Simulation summary

Crystal	Space group	Case	Theory	Remark	Formation energy [eV per atom]	experimental value
Br$_7$IrPt	P2$_1$/c	-	r²SCAN+rVV10	-	-0.3	-
ordered Hg$_{0.25}$Mg$_{0.75}$Se$_{0.75}$Te$_{0.25}$	P3m1	-	DFT-PBEsol	-	-0.9	-
F$_6$K$_3$Rh	C2/m	-	DFT-r2SCAN	-	-2.6	-
CuLa$_4$OP$_4$	Cm	-	r²SCAN+rVV10	-	-1.9	-
BaPtSn	P2$_1$3	-	DFT-r2SCAN	-	-1.0	-
cobalt monogermanide	Pnma	-	DFT-PBEsol	-	-0.3	-
Al$_2$HfPd$_9$	P4/mmm	-	DFT-r2SCAN	-	-0.7	-
Hf$_4$In$_3$O$_{12}$	R3	-	DFT-PBEsol	-	-2.7	-
monoclinic boron trisulfide	P2$_1$/c	-	PBE+D3	-	-0.4	formation enthalpy -252.3 kJ/mol (monoclinic, 298 K)
CsF$_6$NaTh	P-3	-	DFT-r2SCAN	-	-3.9	-
AlB4N3P2	Cm	-	DFT (LDA)	-	-0.7	-
Zr2RuSi2	Immm	-	DFT-PBEsol	-	-1.0	-
C$_{10}$H$_{16}$Cl$_2$N$_2$O$_4$	P2$_1$/c	-	r²SCAN+rVV10	-	-0.4	-
Hf$_2$Pd	I4/mmm	-	r²SCAN+rVV10	-	-0.5	-
AuGaO$_4$Zr	P4/nmm	-	DFT-r2SCAN	-	-2.1	-
Cu$_2$Te$_2$Y$_7$	Imm2	-	DFT-r2SCAN	-	-0.7	-
PdRh$_3$	P4/mmm	-	DFT-r2SCAN	-	0.1	-
AcSbTe	P4/nmm	-	r²SCAN+rVV10	-	-1.5	-
Cr$_3$Ru	Immm	-	DFT-PBEsol	-	0.1	-
Cs$_3$IrLaO$_6$	R-3c	-	DFT-PBEsol	-	-1.7	-
CN$_4$Ti$_5$	I4/m	-	DFT-r2SCAN	-	-1.8	-
X2-yttrium oxyorthosilicate	C2/c	-	RPBE	-	-3.2	formation enthalpy -2868 kJ/mol (high-temperature drop solution calorimetry)
LaPt2Ga2	I4/mmm	-	DFT-r2SCAN	-	-1.0	-
In3Ga5Se5S3	P3m1	-	r²SCAN+D4	doubtful: it includes the strain energy of another functional's geometry	-0.7	-
S$_2$TeTl$_6$	P31m	-	r²SCAN+rVV10	-	-0.4	-
Mg$_{27}$S$_4$Se$_7$Te$_{16}$	R3m	-	r²SCAN+rVV10	-	-1.2	-
InNb$_2$O$_8$Sc	P2$_1$	superlattice with a 2 + 2 repeat	WC	doubtful: it includes the strain energy of another functional's geometry	-2.7	-
Br$_3$Cl$_3$GaLuRb$_2$	P1	-	PET-OMAD-S (machine-learned potential)	-	-1.7	-
Al$_3$Ge$_3$La	R-3	-	DFT-r2SCAN	-	-0.4	-
LiNaO$_6$SnTe	R3	-	SevenNet-l3i5 (machine-learned potential)	-	-1.5	-
Ag$_3$Al$_2$Y	Cmmm	-	DFT-r2SCAN	-	-0.3	-
P$_3$Pd$_2$Sr$_3$	Cmcm	-	DFT-r2SCAN	-	-1.1	-